{"formula": "Ce2IrIn8 (P4/mmm, 11 atoms per cell, powder X-ray diffraction of In-flux-grown crystals)", "source": "experimental", "cell volume": "269.6 Å³, or 24.51 Å³ per atom"}
{"formula": "CsHgBr3 (P32, 15 atoms per cell, 296 K, diffraction)", "source": "experimental", "cell volume": "555.5 Å³, or 37.04 Å³ per atom"}
{"formula": "C24H20BNa (I-42m, Z = 2, 295 K, diffraction)", "source": "experimental", "cell volume": "980.1 Å³, or 10.65 Å³ per atom"}
{"formula": "TbH9C5N2O8 (C2, Z = 2, 293 K, diffraction)", "source": "experimental", "cell volume": "505.6 Å³, or 10.11 Å³ per atom"}